First-principles data

Formula  Space group  expt.  Theory  Result
tetragonal CuPd9Mn2  P4/mmm  -  r2SCAN + SOC  MAE/V -0.38 MJ/m³
orthorhombic GaRu6V5  Cmmm  -  r2SCAN + SOC  MAE/V 0.011 MJ/m³; E_MCA 0.0028 meV per magnetic atom; total spin magnetisation (μ₀M_spin) 0.22 T
monoclinic RuScCa2O6  P2_1/c  -  r2SCAN + SOC  MAE/V 0.21 MJ/m³; E_MCA 0.16 meV per magnetic atom
FeAu4  I4/mmm  FeAu4 (alloy, Fm-3m): saturation moment per atom = 0.52 μB (saturation magnetisation at 5 K)  r2SCAN + SOC  MAE/V 0.82 MJ/m³; E_MCA 0.42 meV per magnetic atom; magnetocrystalline anisotropy field μ₀H_A 4.6 T; magnetic hardness parameter κ 2.28; theoretical maximum energy product 40 kJ/m³; total spin magnetisation (μ₀M_spin) 0.45 T
La12Co6Si  Im-3  -  r2SCAN + SOC  MAE/V 0.064 MJ/m³; E_MCA 0.034 meV per magnetic atom
hexagonal RhMnGe  P6_3/mmc  -  r2SCAN + SOC  MAE/V 2.03 MJ/m³; E_MCA 0.55 meV per magnetic atom; magnetocrystalline anisotropy field μ₀H_A 4.8 T; magnetic hardness parameter κ 1.52; theoretical maximum energy product 221 kJ/m³; total spin magnetisation (μ₀M_spin) 1.05 T
cubic AlCuCoHf  F-43m  -  r2SCAN + SOC  MAE/V -0.79 MJ/m³; E_MCA -0.28 meV per magnetic atom
tetragonal ordered VFeCoGe0.5Si0.5  P-4m2  -  r2SCAN + SOC  MAE/V -0.0040 MJ/m³; E_MCA -0.0006 meV per magnetic atom; total spin magnetisation (μ₀M_spin) 0.51 T
Fe4Co  I4/m  -  r2SCAN + SOC  MAE/V 0.28 MJ/m³; E_MCA 0.020 meV per magnetic atom; magnetocrystalline anisotropy field μ₀H_A 0.28 T; magnetic hardness parameter κ 0.24; theoretical maximum energy product 501 kJ/m³; total spin magnetisation (μ₀M_spin) 2.52 T
orthorhombic PtNi3  Imm2  Ni0.75Pt0.25 (alloy): saturation moment per atom = 0.44 μB  r2SCAN + SOC  MAE/V 3.44 MJ/m³; E_MCA 0.34 meV per magnetic atom; magnetocrystalline anisotropy field μ₀H_A 13 T; magnetic hardness parameter κ 3.23; theoretical maximum energy product 82 kJ/m³; total spin magnetisation (μ₀M_spin) 0.64 T
tetragonal Au3CoLa4  P4/mmm  -  r2SCAN + SOC  MAE/V 0.30 MJ/m³; E_MCA 0.39 meV per magnetic atom
orthorhombic PtCo2  Cmcm  -  r2SCAN + SOC  MAE/V 7.54 MJ/m³; E_MCA 0.88 meV per magnetic atom; magnetocrystalline anisotropy field μ₀H_A 14 T; magnetic hardness parameter κ 2.35; theoretical maximum energy product 340 kJ/m³; total spin magnetisation (μ₀M_spin) 1.31 T
tetragonal Ga4Cr2Hf  I4/mmm  -  r2SCAN + SOC  MAE/V -0.92 MJ/m³; E_MCA -0.31 meV per magnetic atom
monoclinic CrScKBr6  C2/c  -  r2SCAN + SOC  MAE/V 0.097 MJ/m³; E_MCA 0.17 meV per magnetic atom; total spin magnetisation (μ₀M_spin) 0.16 T
rhombohedral AlCr3Hf2  R-3m  -  r2SCAN + SOC  MAE/V 2.77 MJ/m³; E_MCA 0.58 meV per magnetic atom
tetragonal RhMnGeO6  P4_2nm  -  r2SCAN + SOC  MAE/V -0.25 MJ/m³; E_MCA -0.14 meV per magnetic atom; total spin magnetisation (μ₀M_spin) 0.27 T
cubic GaRhCoZr  F-43m  -  r2SCAN + SOC  MAE/V -0.76 MJ/m³; E_MCA -0.28 meV per magnetic atom
tetragonal Au2Pd5Cr  I4/mmm  -  r2SCAN + SOC  MAE/V -0.91 MJ/m³; E_MCA -0.70 meV per magnetic atom; total spin magnetisation (μ₀M_spin) 0.40 T
rhombohedral MnHg3Br8  R-3m  -  r2SCAN + SOC  MAE/V 0.0021 MJ/m³; E_MCA 0.0046 meV per magnetic atom
C14 Laves phase Co2Nb  -  -  r2SCAN + SOC  MAE/V 3.06 MJ/m³; E_MCA 0.38 meV per magnetic atom; magnetocrystalline anisotropy field μ₀H_A 6.8 T; magnetic hardness parameter κ 1.73; theoretical maximum energy product 256 kJ/m³; total spin magnetisation (μ₀M_spin) 1.14 T
Ba2CrF6  Cmce  -  r2SCAN + SOC  MAE/V 0.26 MJ/m³; E_MCA 0.23 meV per magnetic atom; magnetocrystalline anisotropy field μ₀H_A 2.0 T; magnetic hardness parameter κ 1.74; theoretical maximum energy product 22 kJ/m³; total spin magnetisation (μ₀M_spin) 0.33 T
BaMg2F7  Cmmm  -  r2SCAN + SOC  MAE/V 0.024 MJ/m³; E_MCA 0.019 meV per magnetic atom
tetragonal VCrGaO6  P4_2nm  -  r2SCAN + SOC  MAE/V 0.092 MJ/m³; E_MCA 0.050 meV per magnetic atom; magnetocrystalline anisotropy field μ₀H_A 0.86 T; magnetic hardness parameter κ 1.27; theoretical maximum energy product 14 kJ/m³; total spin magnetisation (μ₀M_spin) 0.27 T